First-principles data

[r2SCAN+rVV10] BaAg2GeSeS3 (space group P1): cell volume per atom = 24.1 Å3/atom
[r2SCAN] NiAs-type vanadium monophosphide: cell volume per atom = 14.0 Å3/atom; vs expt.: volume = 13.62 Å³/atom (diffraction)
[r2SCAN] Ba8Sr7Rh(O2)16 (space group P1): cell volume per atom = 15.7 Å3/atom
[r2SCAN+U] Cs3Li2PuCl9 (space group P-3m1): cell volume per atom = 29.9 Å3/atom
[r2SCAN] V5SiC2 (space group I4/mcm): cell volume per atom = 10.6 Å3/atom
[r2SCAN] Lu2OsPd (space group P4/mmm): cell volume per atom = 19.0 Å3/atom
[r2SCAN] Gd2Co7B3 (space group P6/mmm): cell volume per atom = 11.6 Å3/atom
[r2SCAN] Th5C4F (space group I4/m), nonmagnetic calculation: cell volume per atom = 19.1 Å3/atom
[r2SCAN] Ce5Gd2O13 (space group R3m): cell volume per atom = 14.1 Å3/atom
[r2SCAN+rVV10] CaBi2SiO6 (space group Cmc21): cell volume per atom = 14.2 Å3/atom
[CAM-B3LYP] Rb2Li2SSe (space group P4mm): cell volume per atom = 25.1 Å3/atom
[r2SCAN] B4NP2As (space group Pm): cell volume per atom = 10.6 Å3/atom